Computed values

We ran RPA+ on r²SCAN's orbitals on diffusion of interstitial Au in zinc-blende ZnTe (-1 charge state) (remark: this method missed its lab check) and found that its migration barrier (in all three dimensions) is 0.48 eV.

When holes in Sc2GaF9 (P-3m1) is calculated with r²SCAN + SOC, the Seebeck coefficient at 300 K (doping 1e+18 per cm³) is 816 μV/K, the Seebeck coefficient at 300 K (doping 1e+19 per cm³) is 618 μV/K, the Seebeck coefficient at 300 K (doping 1e+20 per cm³) is 419 μV/K and the Seebeck coefficient at 300 K (doping 1e+21 per cm³) is 221 μV/K.

When CsV3[BP2O8(OH)2]2·2H2O (C2/m) is calculated with r²SCAN+U shifted to the HSE06 gap, the refractive index at 589 nm (nearly perpendicular to the bc plane) is 1.66, the refractive index at 589 nm (at 10° from c) is 1.67 and the refractive index at 589 nm (along b) is 1.70.

When Ga2O(PO4) (P-1) (at 600 K) is calculated with r2SCAN meta-GGA, the lattice thermal conductivity within one 100 nm grain (a) is 1.9 W/(m K), the lattice thermal conductivity within one 100 nm grain (b) is 1.3 W/(m K) and the lattice thermal conductivity within one 100 nm grain (c) is 1.7 W/(m K).

When Rb2HfCl2I4 (C2/m) (-1% uniaxial strain along [100]) is calculated with HSEsol, the lowest optical phonon at the zone centre (negative if imaginary) is 10.17 cm⁻¹.

When sulvanite-type Cu3TaSe4 (P-43m) is calculated with r2SCAN meta-GGA (remark: without LO-TO splitting), the highest zone-center phonon frequency is 280 cm-1.

When molybdenyl nitrate (P21/c) is calculated with r2SCAN meta-GGA, the r2SCAN gap without the coupling is 3.20 eV.

When LiAl(PO4)(OH) (P-1) is calculated with r²SCAN0, the volume is 8.8 Å³/atom. Experimentally, it has a volume of 8.90 Å³/atom (diffraction).

When Mg vacancy migration in Mg6PdO8 (Fm-3m) (ion charge: 2, path: the easiest) is calculated with r²SCAN on a learned potential's paths, the migration barrier is 0.91 eV.

When K2Mn3V2O8(CO3) (P63/m) is calculated with r²SCAN+U shifted to the HSE06 gap, the refractive index at long wavelengths is 1.94, the electronic permittivity is 3.75, the refractive index at 589 nm is 2.01, the birefringence at long wavelengths is 0.009, the birefringence at 589 nm is 0.006 and the Abbe number is 15.

When calcium orthovanadate (P21/c) is calculated with DFT (PBEsol), the shear modulus is 18 GPa and the Young's modulus is 48 GPa.

We ran r2SCAN meta-GGA on RbHoO2 (R-3m) and found that its bulk modulus is 91 GPa.

We ran r²SCAN+U+rVV10 on MnGaIBr4 (P-1) and found that its mean Bader basin volume (Mn) is 13.1 Å³, its mean Bader basin volume (Ga) is 12.4 Å³, its mean Bader basin volume (I) is 49.4 Å³ and its mean Bader basin volume (Br) is 37.3 Å³.

We ran N12 on a neutral Cd-on-Sb antisite in La2Cd2PSbO2 (P4mm) (32-atom cell) and found that its calculated gap between filled and empty levels is 0.000 eV.

We ran r2SCAN meta-GGA on cadmium indium sulfide (Fd-3m) and found that its lattice thermal conductivity along a at 300 K by the Boltzmann equation in r2SCAN is 5.84 W/(m K), its lattice thermal conductivity along b at 300 K by the Boltzmann equation in r2SCAN is 5.84 W/(m K), its lattice thermal conductivity along c at 300 K by the Boltzmann equation in r2SCAN is 5.84 W/(m K), its free path beyond which half of the heat is carried at 300 K by the Boltzmann equation in r2SCAN is 161.0 nm, its mean lattice thermal conductivity with one isotope of each element at 300 K by the Boltzmann equation in r2SCAN is 5.88 W/(m K) and its share of the heat-carrying phonons' scattering that is by four-phonon collisions at 300 K by the Boltzmann equation in r2SCAN is 9.6 %.

We ran DFT-LDA on MnS6F2 (C2/m) (remark: not the ground state) and found that its largest spin moment on one atom is 4.349 μB.

We ran r²SCAN+rVV10 on EuGa2Br8 (C2/m) and found that its magnetisation is 0.22 T.

When Mg2Ga2S5 (P-3m1) (at 600 K) is calculated with r²SCAN+rVV10, the median free path (heat carriers) is 18 nm, the median speed (heat carriers) is 2.8 km/s and the median lifetime (heat carriers) is 6.8 ps.

When Mg8Rh (I4/mmm) is calculated with r2SCAN meta-GGA, the states at the Fermi level is 0.31 per eV per atom.

We ran r2SCAN meta-GGA on Ni7Rh3 (C2/m) and found that its volume is 11.7 Å³/atom.

We ran r²SCAN+rVV10 on La8GeP3Te4 (R-3m) and found that its interband ε2 (3 eV) is 7.1 and its interband ε2 (5 eV) is 8.9.

When Rb4Tc6S13 (C2/c) is calculated with r2SCAN meta-GGA, the energy above hull is 0.0 meV/atom, the cohesive energy is 4.41 eV/atom and the density is 3.92 g/cm³.

We ran r²SCAN+rVV10 on Tl2CaO2 (R-3m) and found that its hole mass (in the ab plane) is 1.1 m_e and its hole mass (along c) is 0.60 m_e.

When W3CrP8 (Cm) is calculated with r2SCAN meta-GGA, the mean Bader charge (W) is 1.05 e, the mean Bader charge (Cr) is 0.98 e and the mean Bader charge (P) is -0.52 e.

We ran HSE06 hybrid DFT on CdIrF6 (R-3) and found that its calculated least direct gap is 2.08 eV.

We ran r2SCAN meta-GGA on Ti6Pd5Zn (Cmmm) and found that its states at the Fermi level per eV per atom of its element (Ti 3d) is 1.20, its states at the Fermi level per eV per atom of its element (Pd 4d) is 0.25 and its states at the Fermi level per eV per atom of its element (Zn 3d) is 0.023.

We ran r²SCAN+rVV10 on glassy 60.7In2O3-17.9Al2O3-10.7SiO2-10.7SnO2 (mol%) (remark: a learned potential made the glass; this method failed its lab check; its conductivities tend to be low) and found that its Allen-Feldman thermal conductivity (600 K) is 0.856 W/(m K).

When FeSnSbO6 (P-31c) is calculated with r²SCAN+U, the distance to the next valence band of its spin is 0.01 eV.

We ran PET-OMat-S (machine-learned potential) on AgLi2PS4 (I-42m) (+2.25% shear strain between [100] and [001]) and found that its lowest optical phonon at the zone centre (negative if imaginary) is 51.31 cm⁻¹.

We ran r2SCAN meta-GGA on Ni2GeSi (P21/m) and found that its rms displacement along one axis at 0 K (Ni) is 0.041 Å, its rms displacement along one axis at 0 K (Ge) is 0.039 Å and its rms displacement along one axis at 0 K (Si) is 0.047 Å.

When WNi3 (P63/mmc) is calculated with EAM (force field), the lowest optical phonon at the zone centre (negative if imaginary) is -90.02 cm⁻¹.

When C21H15NS2 (P-1) is calculated with r²SCAN+rVV10, the electron mass (at 25° from [1−10]) is 3.6 m_e, the electron mass (at 22° from [011]) is 6.0 m_e and the electron mass (at 4° from [11−1]) is 18 m_e.